We ran r2SCAN+rVV10 on SrMnGe (P4/nmm, no. 129) and found that its largest spin magnetic moment in an atom-centered sphere is 4.00 μ_B. Experimentally, it has an ordered moment of 3.29 μB (for Mn, at a low temperature, by neutron diffraction).
We ran r2SCAN meta-GGA on Y2CoIrZn (Imm2, no. 44) and found that its shear modulus of elasticity is 37.7 GPa, its Young's modulus E is 101 GPa, its Poisson ratio (ν) is 0.34, its volumetric mass density is 8.49 g/cc, its inverse volume compressibility is 102 GPa and its elastic anisotropy index Aᵁ is 0.35.